First-principles data

r2SCAN gives epsilon-VO5P (Cc, no. 9) (remark: signs depend on the cell's orientation) an ionic contribution to the electro-optic coefficient r33 of 6.41 pm/V, an ionic contribution to the electro-optic coefficient r11 of 3.90 pm/V, an ionic contribution to the electro-optic coefficient r51 of 2.24 pm/V, an ionic contribution to the electro-optic coefficient r42 of 1.97 pm/V, an ionic contribution to the electro-optic coefficient r31 of -1.60 pm/V and an ionic contribution to the electro-optic coefficient r62 of 0.90 pm/V.
r2SCAN gives Ga4Pt3PdY2 (P-4m2, no. 115) an imaginary part of the dielectric constant due to interband transitions at 3 eV of 7.8 and an imaginary part of the dielectric constant due to interband transitions at 5 eV of 6.9.
PET-OMat-S (machine-learned potential) predicts that GaO (Immm, no. 71) (biaxial ε∥ = +3%, (001) plane) has a mean atomic volume of 15 Å3/atom.
r2SCAN predicts that ZnRu5Sc2B2 (P4/mbm, no. 127) has an imaginary part of the dielectric constant due to interband transitions at 3 eV of 16 and an imaginary part of the dielectric constant due to interband transitions at 5 eV of 10.
r²SCAN+rVV10 predicts that GaMgTe3 (P2_1/m, no. 11) has a Fermi-level DOS including spin-orbit effects of 0.17 per eV per atom.
r²SCAN with spin–orbit coupling gives Ba2V4Te3O18 (C2/c) a spin splitting ΔEVB of 0.00 meV, a spin-splitting coefficient αVB of 0.00 eV Å, a conduction-band spin splitting of 0.00 meV and a conduction-band spin-splitting coefficient α of 0.00 eV Å.
r²SCAN+rVV10 gives P213 CoSi(110) on F-43m InP(110) a closest atomic contact across the interface of 2.21 angstrom and a dipole-induced potential shift at the interface of 0.487 eV.
r2SCAN gives Sn4AuPt3Ca2 (P-4m2, no. 115) a DOS(EF) of 0.38 per eV per atom.
r²SCAN with HSE06 band edges gives the NiAs–InGaP2(110) interface (remark: this method failed a lab check: a barrier's change between two contacts on one III–V crystal; this method failed a lab check: a barrier's change between two nitrides or other such compounds on Si or Ge) a Schottky barrier Φn of 0.84 eV and a Schottky barrier Φp of 0.89 eV.
r2SCAN gives Y4Mg5In (C2/m) an yttrium 4d density of states at the Fermi energy per eV per yttrium atom of 1.11, an indium 5s density of states at the Fermi energy per eV per indium atom of 0.013 and an indium 5p density of states at the Fermi energy per eV per indium atom of 0.31.
r2SCAN gives Sn3In3Y10 (P-62m, no. 189) a net spin moment of 0.0 Bohr magnetons per atom.
r²SCAN with spin–orbit coupling gives holes in CaSc2Se4 (P2/m) (remark: The undoped crystal's own electrons and holes change the coefficient by 10 μV/K or more up to 10¹⁸ per cm³ at 900 K, and the second set's often at heavier doping and lower temperature too. Those values hang on the gap, and on giving electrons and holes the same relaxation time. r2SCAN usually makes a gap too narrow. HSE06 gives these bands a gap of 1.42 eV) a Seebeck coefficient α for a doping density of 1e+18/cm³ at 900 K of 502 μV/K, a Seebeck coefficient α for a doping density of 1e+19/cm³ at 900 K of 406 μV/K, a Seebeck coefficient α for a doping density of 1e+20/cm³ at 900 K of 227 μV/K and a Seebeck coefficient α for a doping density of 1e+21/cm³ at 900 K of 98 μV/K.
LDA predicts that a sheet of Sb4SeTe5 (P2/m) (1 layer) has a surface electron affinity (EA) of 4.4 eV.
r2SCAN gives Ti3N (R-3c, no. 167) a shear modulus μ of 88 GPa and a modulus of elasticity in tension of 224 GPa.
r2SCAN predicts that La3(BO3)S3 (P-1) (at 600 K) has a frequency ω at which the normalized cumulative κL of 100 nm grains reaches 50% of 52 cm-1 and a frequency ω at which the normalized cumulative κL of 100 nm grains reaches 90% of 133 cm-1.
r²SCAN+rVV10 predicts that C8H16CuN2O5 (Pmmn, no. 59) has an effective mass of holes in the a direction of 1.9 m_e, a hole effective mass along the b axis of 11 m_e and an effective mass of holes in the c direction of 20 m_e.
HSE06 gives the Ge_Zr–Nb_Zr center in monoclinic ZrO2 (P2_1/c, no. 14) (remark: shallow levels aren't counted) a highest stable charge state q_max of 2 e and a lowest stable charge state of -3 e.
HSE12s gives ZnTe (P6_3/mmc, no. 194) a computed bandgap of 0.0 eV. Experiment gives ZnTe (cubic, F-43m) a band gap of 2.26 eV (300 K).
r²SCAN with HSE06 band edges predicts that an O_i center in tetragonal scheelite VBiO4 (at the defect's most favorable μ limit) has a defect formation energy at mid-gap of 2.53 eV.
r²SCAN+rVV10 gives a bcc W(110)/trigonal SnS2(0001) stack a closest atomic contact across the interface of 2.26 angstrom and a dipole-induced potential shift at the interface of -0.88 eV.
r²SCAN+rVV10 shifted to the HSE06 gap predicts that ScCeRbSe5 (Cmcm, no. 63) has a n(0) of 2.75, an ε_inf of 7.57, a real refractive index (589 nm) of 3.35, a long-wavelength birefringence of 0.194, a refractive-index anisotropy at 589 nm of 0.482 and an energy at which direct absorption first reaches 1 per micrometre of 1.54 eV.
r2SCAN gives CaGe2O5 (Pbam) a frequency ω of the strongest infrared-active mode of 487 cm-1, an integrated intensity of the strongest infrared absorption band of 921 km/mol, an IR intensity summed over all modes of 5676 km/mol and a frequency of the highest polar LO mode of 789 cm-1.
GW (G₀W₀@r²SCAN) gives WMoSe4 (P-3m1) a computed minimum direct band gap of 1.68 eV, a QP weight at the VBM of 0.76, a Z_CBM of 0.76, a bandgap calculated with spin–orbit coupling (SOC) of 1.27 eV and a computed minimum direct band gap with spin-orbit coupling of 1.47 eV. In experiments on Mo0.5W0.5Se2 (monolayer, P63/mmc), the optical gap is 1.63 eV (monolayer, 12 K, photoluminescence). In experiments on WMoSe4 (alloy, P63/mmc), the smallest direct gap is 1.56 eV (optical absorption at room temperature).
r2SCAN predicts that Ru5CoNb4 (C2/m, no. 12) (remark: metallic, and in good metals electrons carry most of the heat) has a K/μ of 2.60, a P-wave velocity VP of 6.00 km s⁻¹, a shear wave velocity of 3.03 km s⁻¹, an average acoustic velocity of 3.39 km s⁻¹, a θ_Debye of 408 K and a κph,min of 1.1 W m⁻¹ K⁻¹.
r2SCAN predicts that Zn12RuMg6 (R-3, no. 148) has a Ru 4d orbital occupancy per atom of 8.2, a centroid of the occupied Ru 4d PDOS (EF = 0) of -2.07 eV, a Zn 3d orbital occupancy per atom of 10 and a centroid of the occupied Zn 3d PDOS (EF = 0) of -7.63 eV.
PBEsol+DMFT at 600 K with J = 0.9 eV and a fixed double counting gives MnMo6Ti (R-3m, no. 166) (j: 0.9, double counting: fixed, kelvin: 600) a share of the density of states projected onto magnetic ions at the poorer gap edge in dynamical mean-field theory (0 if there is no gap or a wide band sets it) of 0.00 %.
r²SCAN+rVV10 shifted to the HSE06 gap predicts that GaTeF (Pnnm, no. 58) has an energy at which direct absorption first reaches 1 per micrometre of 3.11 eV, a computed absorption threshold measured from the band-gap energy of 0.17 eV, an energy at which direct absorption first reaches 10 per micrometre of 3.66 eV, an α_dir(589 nm) of 0.00 per μm and an ideal solar cell efficiency η (thickness L = 0.5 μm, direct absorption) of 3.2 %.
r2SCAN predicts that Er2Si2O7 (C2/m) (at 300 K) has a frequency at which the normalised accumulated lattice thermal conductivity reaches 50% of 60 cm-1 and a frequency at which the normalised accumulated lattice thermal conductivity reaches 90% of 174 cm-1.
optB86b-vdW gives PdPtHfY (F-43m, no. 216) an E_f of -0.9 eV atom⁻¹.
PBEsol predicts that Zn2BeMgO4 (I-42m, no. 121) has an elastic-constant Debye temperature TD of 544.7 K.
r2SCAN predicts that the 99Ru Mössbauer effect in SnRuMn2 (I-4m2, no. 119) has a Ru IS vs. Ru metal of -0.48 mm/s and a Ru quadrupole interaction eQV_zz of -0.02 mm/s.
r2SCAN gives AlYH6 (R-3m, no. 166) an E_above_hull of 36 meV per atom, an E_coh of 3.07 eV atom⁻¹ and a calculated density of 3.00 g/cm3.